First-principles data

| compound | space group | case | method | result | lab value |
|---|---|---|---|---|---|
| rhombohedral Li2TaNbO6 | #146 | (0001) plane strained biaxially by +2% | HSE06@PBE | calculated smallest direct gap 5.433 eV | - |
| zinc-blende BAs | - | - | GFN1-xTB (tight binding) | volume 13 Å³ per atom | volume 13.63 Å³/atom (diffraction) |
| rhombohedral Ba2NiTaO6 | #166 | - | HSE06 | band gap by HSE06 3.16 eV | - |
| cubic Cs2NaSbCl6 | - | - | optB88-vdW | volume 32 Å³ per atom | - |
| tetragonal TmPt2Si2 | #139 | - | r2SCAN | density 12.16 g/cm³; energy above competing phases 63 meV/atom; states at Fermi level 0.53 per eV per atom | - |
| TeSeO4 | Ima2 | - | r2SCAN | volume 16 Å³ per atom | TeSeO4 (P1): volume 15.14 Å³/atom (diffraction) |
| monoclinic MnFe3Al2 | #12 | - | r2SCAN | net moment 1.7 μB per atom | - |
| BaMg2Sb2 | P-3m1 | at 4.5 GPa | PBEsol | volume 29 Å³ per atom | BaMg2Sb2 (P-3m1) at ambient pressure: volume 31.92 Å³/atom (diffraction) |
| orthorhombic Ta4W3BH | #38 | - | r2SCAN | density 16.39 g/cm³; cohesive energy 7.26 eV/atom; states at Fermi level 0.63 per eV per atom | - |
| tetragonal Ru2GeTi | #123 | - | r2SCAN | calculated band gap 0.0 eV | - |
| tetragonal CSi3 | #115 | - | PBE | volume 15 Å³ per atom | - |
| trigonal LiPF6 | #163 | - | r²SCAN0 | net moment 0.0 μB per atom | - |
| orthorhombic MgZrSi | #62 | - | PBEsol | density 4.41 g/cm³; states at Fermi level 0.35 per eV per atom | - |
| Sr2Pt | Fm-3m | - | r2SCAN | density 6.19 g/cm³; cohesive energy 3.80 eV/atom; states at Fermi level 0.102 per eV per atom | - |
| Ba4HfTi3O12 | R3m | - | r²SCANh | energy of formation -3.5 eV per atom | - |
| KBi(IO3)4 | Cc | - | r²SCAN+rVV10 | static permittivity 20 | - |
| monoclinic Zn2(NH2)F3 | #7 | - | DD-r²SCANH with spin-orbit coupling | calculated band gap 7.6 eV | - |
| tetragonal TiAgGa2 | #123 | - | PBEsol | resistivity at 300 K 15 μΩ cm | - |
| orthorhombic TmRhAl(101) | #62 | - | RPBE | adsorption energy of H by RPBE -0.38 eV; adsorption energy of CH3 by RPBE 0.59 eV; adsorption energy of H less that of CH3 by RPBE -0.97 eV | - |
| zinc-blende BP | #216 | uniaxial [111] strain of +2%, laterally clamped | GFN1-xTB (tight binding) | energy relative to the unstrained cell 5.417 meV/atom; uniaxial stress, positive in tension 7.122 GPa | - |
| LiBrO3·H2O | P1 | - | HSE06 | calculated least direct gap 5.55 eV | - |
| cubic CdPb3F8 | #221 | - | HSE06@PBE | calculated band gap 5.6 eV | - |
| Ca3Lu2Ge3O12 | Ia-3d | temperature: 300 | Boltzmann equation in PET-MAD, on a structure that the potential relaxed and DFT didn't | mean lattice thermal conductivity at 300 K by the Boltzmann equation in a learned potential 3.04 W/(m K); lattice thermal conductivity in its best direction at 300 K by the Boltzmann equation in a learned potential 3.04 W/(m K); lattice thermal conductivity in its worst direction at 300 K by the Boltzmann equation in a learned potential 3.04 W/(m K); ratio of the best direction's lattice thermal conductivity to the worst's at 300 K by the Boltzmann equation in a learned potential 1.00; mean lattice thermal conductivity with one isotope of each element at 300 K by the Boltzmann equation in a learned potential 3.05 W/(m K); mean width of the phonons, as a share of their frequency, at 300 K by the Boltzmann equation in a learned potential 1.9 % | - |
| Li3Pa7P6S10 | P1 | - | r²SCAN+rVV10 | energy of formation -1.5 eV per atom | - |